Computed values

r2SCAN with HSE06 band edges run on orthorhombic titanium(IV) oxysulfate (space group Pnma), O-site vacancy, under growth conditions most conducive to the defect, on the 4a site at (0, 0, 0) (remark: further charges may be stable; The perfect crystal gains by a distortion that a defect or a carrier set off in another calculation, so it is probably unstable at 0 K, and these numbers are for the undistorted form) finished: formation energy for E_F in the middle of the band gap = -0.11 eV
r2SCAN+rVV10 shifted to the HSE06 gap run on cubic Fr2NaPmCl6 (space group Fm-3m) finished: threshold energy for direct absorption of 10 per micrometer = 6.63 eV, direct absorption coefficient at 589 nm = 0.00 per μm, ideal solar cell efficiency η (thickness L = 0.5 μm, direct absorption) = 0.0 %
HSE06 run on monoclinic hafnium dioxide (space group P21/c), defect pair of a Si-for-Hf substitution and a Mg-for-Hf substitution (remark: the host may rearrange around Mg_Hf–Si_Hf(+1); a lower state of Mg_Hf–Si_Hf(+1) may be missing) finished: total spin moment for q = +1 = 1 Bohr magnetons
PBEsol+DMFT at 600 K with a fixed double counting, paramagnetic run on tetragonal Sc6Fe16Si7 (space group I4/mmm), double counting: fixed, bands: pbesol, kelvin: 600 finished: PM-state E_gap (DMFT) = 0.0 eV, correlation-induced mass enhancement calculated with DMFT = 2.08, Sommerfeld coefficient γ per formula unit from DMFT = 197.9 mJ/(mol K²), largest long-lived local moment along one axis in paramagnetic DMFT = 1.05 Bohr magnetons, largest equal-time local moment ⟨m_z²⟩^(1/2) from dynamical mean-field theory (DMFT) = 2.01 Bohr magnetons
PBEsol run on orthorhombic SrCaPd2O6 (space group Amm2) finished: B_0 = 152 GPa
r2SCAN run on monoclinic LiSrGaN2 (space group C2/m), 600 K finished: median MFP of heat-carrying phonons = 17 nm, median heat-carrier speed = 3.2 km s⁻¹, median relaxation time of heat-carrying phonons = 4.5 ps
LDA run on tetragonal Mg2Zr2Zn (space group I4/mmm), (0 0 1) surface, film thickness 10.3 Å finished: vacuum work function = 3.09 eV
PET-MAD-S 1.6+D3(BJ) (machine-learned potential) run on rhombohedral Sb2Se2Te (space group R3m) finished: average volume per atom = 28.9 Å³/atom; vs expt.: volume = 28.79 Å³/atom (diffraction)
r2SCAN run on CaRhO3 (space group Cmcm) finished: single-axis rms displacement u_rms (Ca, 298 K) = 0.075 Å, single-axis rms displacement u_rms (Rh, 298 K) = 0.052 Å, single-axis rms displacement u_rms (O, 298 K) = 0.071 Å
r2SCAN+rVV10 run on orthorhombic KLi2Bi (space group Pmmn) finished: hole eff. mass (a direction) = 0.14 m_e, b-axis hole effective mass = 0.76 m_e, c-axis hole effective mass = 6.0 m_e
HSE06 run on tetragonal Rh5Ni (space group P4/mmm), +2% strain applied along the [001] axis finished: lowest optical-branch frequency at the BZ center (negative for an imaginary mode) = 92.85 1/cm
r2SCAN with HSE06 band edges run on hexagonal La2O3 (space group P-3m1), Co on La's site finished: (4+/3+) level's depth below the conduction band minimum = 5.16 eV, (+/0) level relative to the valence band maximum = 1.56 eV, (+/0) level's depth below the conduction band minimum = 3.73 eV, (0/-) level relative to the valence band maximum = 2.43 eV, (0/-) level's depth below the conduction band minimum = 2.86 eV
r2SCAN run on Ca4Ti4GeSi3O20 (space group P1) (remark: signs depend on the cell's orientation) finished: piezoelectric coefficient d21 = 0.0 pC/N, piezoelectric coefficient d22 = -8.7 pC/N, piezoelectric coefficient d23 = 0.2 pC/N, piezoelectric coefficient d24 = -0.5 pC/N, piezoelectric coefficient d25 = 0.1 pC/N, piezoelectric coefficient d26 = 12.8 pC/N
HSE06 run on monoclinic CsRb2Ge2Br7 (space group C2/m) finished: theoretical direct band gap = 1.60 eV, theoretical E_g (with SOC) = 1.55 eV
B3LYP run on alpha-CsCl (space group Pm-3m) finished: theoretical energy gap = 6.47 eV; vs expt.: band gap = 8.3 eV (CsCl type, mostly low-temperature values)
r2SCAN+rVV10 run on triclinic Na5Ge2Se5 (space group P-1), (1 1 1) surface finished: surface energy γ = 0.35 J/m2